1. VMnAl2, (110) film, about 12 Å thick, with Si for the outermost Al: PBEsol+DMFT electronic heat capacity coefficient γ 10.152 mJ/(mol K²)
2. Sc2CrMnCSi2 (#8), Cm order with 100% unlike pairs: PBEsol+DMFT electronic heat capacity coefficient γ 14.056 mJ/(mol K²)
3. Ni8AgAu3 (#187): PBEsol+DMFT electronic heat capacity coefficient γ 170.2 mJ/(mol K²)
4. Co4PtNi (#191): PBEsol+DMFT electronic heat capacity coefficient γ 193.80 mJ/(mol K²)
5. Ti2TaAl3 (#10): PBEsol+DMFT electronic heat capacity coefficient γ 10.266 mJ/(mol K²)
6. Ni3GeTe2 (#194), sheet, 2 layers: PBEsol+DMFT electronic heat capacity coefficient γ 9.000 mJ/(mol K²)
7. NbCoP (#62): PBEsol+DMFT electronic heat capacity coefficient γ 6.822 mJ/(mol K²)
8. MnNiSeS (#25), 1 + 1 superlattice: PBEsol+DMFT electronic heat capacity coefficient γ 12.016 mJ/(mol K²)
9. L12-ordered CoPt3: PBEsol+DMFT electronic heat capacity coefficient γ 74.72 mJ/(mol K²)
10. rutile VO2 (P42/mnm): PBEsol+DMFT electronic heat capacity coefficient γ 20.586 mJ/(mol K²)
11. PdSe (#166), on the lattice of PtSe: PBEsol+DMFT electronic heat capacity coefficient γ 2.576 mJ/(mol K²)
12. Heusler NbCo2Al (Fm-3m), (110) surface, 8.3 Å film: PBEsol+DMFT electronic heat capacity coefficient γ 13.332 mJ/(mol K²)
13. Nb3Al (#123), +3% shear strain between [110] and [001]: PBEsol+DMFT electronic heat capacity coefficient γ 7.496 mJ/(mol K²); vs expt.: unstrained Nb3Al (Pm-3n): Sommerfeld coefficient = 36 mJ/(mol K²) (by heat capacity)
14. V2Sn (110) surface (#139), 4.6 Å film: PBEsol+DMFT electronic heat capacity coefficient γ 31.32 mJ/(mol K²)
15. TaNbAg (#129): PBEsol+DMFT electronic heat capacity coefficient γ 4.509 mJ/(mol K²)
16. CaMnAlIn2 (P4/mmm): PBEsol+DMFT (remark: not the ground state) electronic heat capacity coefficient γ 6.470 mJ/(mol K²)
17. Ti3VC2N2 (#12): PBEsol+DMFT electronic heat capacity coefficient γ 12.960 mJ/(mol K²)
18. Ti6IrCo (100) surface (#139), 6.4 Å film: PBEsol+DMFT electronic heat capacity coefficient γ 34.848 mJ/(mol K²)
19. ScZrV2Bi2 (#107): PBEsol+DMFT electronic heat capacity coefficient γ 17.232 mJ/(mol K²)
20. Co2AlGe2 (0001) surface (#164), 4.7 Å film: PBEsol+DMFT electronic heat capacity coefficient γ 4.325 mJ/(mol K²)
21. Zr3V3SiAs2 (P-62m), on the lattice of Zr3Ti3SiAs2: PBEsol+DMFT electronic heat capacity coefficient γ 100.80 mJ/(mol K²)
22. HfPd2In (#123), -0.8% biaxial strain in the (001) plane: PBEsol+DMFT electronic heat capacity coefficient γ 4.984 mJ/(mol K²)
23. NiTeS2 (R-3m): PBEsol+DMFT electronic heat capacity coefficient γ 9.800 mJ/(mol K²)
24. Ni2AgIn2, (0001) film, about 10 Å thick (on the ordered crystal's own axes): PBEsol+DMFT electronic heat capacity coefficient γ 7.915 mJ/(mol K²)
25. CaTiGa (#129), on the lattice of CaScGa: PBEsol+DMFT electronic heat capacity coefficient γ 6.549 mJ/(mol K²)
26. rhombohedral Ni3Se2: PBEsol+DMFT electronic heat capacity coefficient γ 8.555 mJ/(mol K²)
27. NbCo6Ti5 (Cmmm), at 2 GPa: PBEsol+DMFT electronic heat capacity coefficient γ 74.40 mJ/(mol K²)
28. NbPt2 (#139): PBEsol+DMFT electronic heat capacity coefficient γ 3.828 mJ/(mol K²)
29. FeIr2 (#11): PBEsol+DMFT electronic heat capacity coefficient γ 16.122 mJ/(mol K²)
30. MgNiCuSn (#216): PBEsol+DMFT electronic heat capacity coefficient γ 2.912 mJ/(mol K²)
31. Ti2Ag4Ni2B (#139), on the lattice of Ti2Rh4Ni2B: PBEsol+DMFT electronic heat capacity coefficient γ 44.991 mJ/(mol K²)
32. ScCo2Sn (#225): PBEsol+DMFT electronic heat capacity coefficient γ 37.496 mJ/(mol K²)